Calculated properties

polydymite (trinickel tetrasulfide) by B3LYP -> formation energy -0.44 eV per atom; vs measured: formation enthalpy -301.1 kJ/mol (298.15 K, assessed value in thermochemical tables)
YSbSe3 in Pnma by r2SCAN+rVV10 -> formation energy -1.21 eV per atom
Sr$_{2}$IrIn$_{2}$ in C2/m by r2SCAN -> formation energy -0.48 eV per atom
Al$_{2}$Si$_{2}$O$_{7}$ in P2$_{1}$/c by LDA (remark: doubtful: it includes the strain energy of another functional's geometry) -> formation energy -3.17 eV per atom; vs measured: Al2Si2O7 (metakaolinite): formation enthalpy -3341 kJ/mol (298 K)
Cd$_{2}$Pb$_{2}$Sb$_{3}$P in C2 by r2SCAN+rVV10 -> formation energy 0.06 eV per atom
CsK$_{3}$Si$_{2}$As$_{4}$ in C2/m by r2SCAN+rVV10 -> formation energy -0.59 eV per atom
BaFeSi$_{3}$ in I4mm by MACE-MPA-0 (machine-learned potential) -> formation energy -0.25 eV per atom
Cr$_{2}$PaIO$_{8}$ in Cmmm by r2SCAN -> formation energy -2.06 eV per atom
MgGa$_{2}$TeS$_{6}$ in C2/c by r2SCAN -> formation energy -0.69 eV per atom
MoNi6Pt in Fmmm by r2SCAN -> formation energy -0.01 eV per atom
WIr$_{4}$ in I4/m by PBEsol -> formation energy -0.19 eV per atom
Ti$_{4}$TaFe$_{5}$ in P4/mmm by SevenNet-0 (machine-learned potential) -> formation energy -0.43 eV per atom
Na3RuBr7 in Cm by r2SCAN+rVV10 -> formation energy -1.06 eV per atom
AgBiO2 in Pc by optB86b-vdW -> formation energy -0.85 eV per atom
Pd$_{8}$Tl in I4/mmm by HSE06 (remark: doubtful: it includes the strain energy of another functional's geometry) -> formation energy -0.19 eV per atom
UNi$_{4}$Al in F$\bar{4}$3m by r2SCAN -> formation energy -0.34 eV per atom